Calculated properties

According to DFT (r2SCAN), GaSiF5 (space group Immm) (remark: elastically unstable) has an elastic constant C11 of 134 GPa, an elastic constant C12 of 27.4 GPa, an elastic constant C13 of 5.7 GPa, an elastic constant C22 of 54.3 GPa, an elastic constant C23 of 22.6 GPa and an elastic constant C33 of 73.8 GPa.

At the r²SCAN+U+rVV10 level, MnFeO2(OH) (space group Pnnm) shows a mean atomic volume of 10 A^3/atom.

According to PBEsol+SOC, Cr3Si-type Nb3Al has a DOS within ~0.4 eV of EF of 1.305 states/eV per atom.

According to r²SCAN+rVV10 with HSE06 band edges, F incorporated on the I sublattice (FI) in Nb3TeI7 (space group P3m1) (site 3d at 0.83 0.17 0.74) has a zero-phonon line for electron capture in charge state +1 of 0.91 eV, a Franck–Condon shift for electron capture at charge +1 of 0.22 eV, an avg. phonon energy (e⁻ capture at q = +1) of 25 meV and a PL peak position for radiative electron capture by the +1 charge state of 0.69 eV.

According to hybrid DFT (HSE06), Lu2WO6 (space group P2/c) has a computed minimum direct band gap of 4.81 eV, a density ρ of 9.70 g/cm^3 and a ΔE vs. competing phases of -13 meV/atom.

According to SOGGA11, SrCaO2 (space group I41/amd) has an elastic constant C13 of 44.12 GPa, an elastic constant C33 of 145.3 GPa, an elastic constant C44 of 56.66 GPa, a νH of 0.215, a speed of sound (longitudinal, polycrystalline) of 5.991 km s⁻¹ and an aggregate shear-wave velocity VS of 3.610 km s⁻¹.

At the r²SCAN+rVV10 level, ErSeI (space group Pmmn) shows a mdh* of 1.6 m_e, a valence band effective density of states Nv at room temperature of 5.2e+19 per cm³ and a valence-band separation Ev1 − Ev2 of 0.00 eV.

At the DFT (PBEsol) level, Te incorporated on the Cl sublattice (TeCl) (site 2 of 2) in Cs2ZrI3Cl3 (space group Fmm2) (8.33% Te) shows a computed electronic gap between occupied and empty levels of 0.422 eV.

At the r²SCAN+rVV10 level, SrLa2P (space group R3m) shows a density of states at the Fermi level of 0.31 per eV per atom.

According to DFT (LDA), InSbSSe2 (space group P3m1) (+0.5% uniaxial strain along [11-20]) has a mean atomic volume of 24 A^3/atom.

According to DFT (r2SCAN), ZrTi2Co9 (space group R-3m) has a plasma frequency ωp of 2.79 eV, a r.m.s. Fermi speed of 1.91 ×10⁵ m/s, a ρ0 × λ of 14.8 ×10⁻¹⁶ Ω m², a plasma frequency along the direction where it is lowest of 2.70 eV, a max. plasma freq. of 2.94 eV and a product of resistivity and electron mean free path along the most favourable axis of 14.3 ×10⁻¹⁶ Ω m².

At the DFT (r2SCAN) level, Ba2V3O9(1 0 -1) (space group P21) (terminated by O (out of BaO) over Ba (out of BaO) and O) shows a shift of the outer O atoms toward the vacuum, relative to the slab midplane of -0.05 angstrom.

According to hybrid DFT (HSE06), PbTiO3 (space group R3m) has a computed Eg (direct) of 3.654 eV.

At the r²SCAN+rVV10 level, FrMg4P3 (space group P4/mmm) shows a shortest Mg–P bond length of 2.51 angstrom and a shortest Fr–P bond length of 3.92 angstrom.

At the CHGNet 0.3.0+D3(BJ) (machine-learned potential) level, GaS (space group R-3m) shows a mean atomic volume of 21 A^3/atom. As measured, GaS (P63/mmc) has a volume of 21.57 Å³/atom (diffraction).

At the DFT (r2SCAN) level, Sc3CuGe3 (space group C2/m) (remark: metallic, and in good metals electrons carry most of the heat) shows a Pugh ratio (K/G) of 1.58, a longitudinal elastic wave velocity (vl) of 5.85 km s⁻¹, a transverse sound velocity of 3.42 km s⁻¹, a Debye-averaged speed of sound of 3.80 km s⁻¹, a Debye temperature TD of 432 K and an amorphous limit of the lattice thermal conductivity of 1.0 W/mK.

According to DFT (r2SCAN), BiScO3 (space group R-3) has an average on-site IFC (Bi) of 183 N/m, an average on-site IFC (Sc) of 225 N/m and an average on-site IFC (O) of 138 N/m.

According to r²SCAN+rVV10 with HSE06 band edges, an interstitial P atom (P_i) in h-BN (space group P63/mmc) (in the growth that favours it most) has a ΔHf (EF = E_VBM + Eg/2) of 5.50 eV.

According to DFT (r2SCAN), fluorite-type CoSi2(1 1 1) (terminated by Si over Co) has a work function of 5.2 eV. Experimentally, CoSi2 (Fm-3m) has a work function of 4.4 eV (approximate mid-value of reported values).

At the PET-MAD-S 1.6 (machine-learned potential) level, TaIrSi (space group F-43m) (-1.5% uniaxial strain along [111]) shows a lowest optical-branch frequency at the BZ center (negative for an imaginary mode) of 203.4 1/cm.

At the GW (G₀W₀@r²SCAN) level, TlSbO4 (space group Cmmm) shows a computed Eg (direct) of 1.029 eV.

At the DFT (r2SCAN) level, GeSeS (space group I212121) shows a mean atomic volume of 26 A^3/atom.

According to r²SCAN+rVV10, NiSb2 (101) [Pnnm]/Na3OCl (100) [Pm-3m] has a shortest nearest-neighbor distance across the interface of 2.21 angstrom and a potential step due to the interface dipole of 2.92 eV.

According to DFT (r2SCAN), BaSrSn (space group Pnma) has a compression modulus of 20 GPa.

At the HISS+SOC level, the (110) surface of CaYPt2 (space group P4/mmm) (7.3 Å film) shows a computed VBM–CBM gap of 0.0 eV.

At the r²SCAN+rVV10 level, VIr3 (110) [Pm-3m]/AlP (110) [F-43m] (remark: this method failed a lab check: work of separation) shows a work of separation of 3.82 J/m².

According to hybrid DFT (HSE06), MgCuTeF (space group P4/nmm) has a computed Eg (direct) of 1.111 eV, a VRH shear modulus G of 8.88 GPa, an E_Hill of 25.55 GPa, an elastic constant C11 of 115.0 GPa, an elastic constant C12 of 50.07 GPa and an elastic constant C13 of 45.75 GPa.

According to DFT (r2SCAN), HfTi2O6 (space group C2/m) has a computed slope of the minimum direct gap vs. ln(V/V0) of -0.74 eV and an inverse volume compressibility of 164 GPa.

At the DFT (r2SCAN) level, LaNiAuGe2 (space group I-4m2) shows a Vzz(Ni) of 0.86 ×10²¹ V/m² and an EFG asymmetry parameter η at the Ni site of 0.00.

According to HISS, TiWSi2O8 (space group Imm2) has a mean atomic volume of 9 A^3/atom.

According to r²SCAN+rVV10, the (10-12) surface of SrCd2Sb2 (space group P-3m1) (ending in half a plane of Sr over Cd) has a computed band gap energy at the crystal face of 0.38 eV.

According to DFT (r2SCAN), CrNiPd2 (space group P4/mmm) has a computed VBM–CBM gap of 0.0 eV.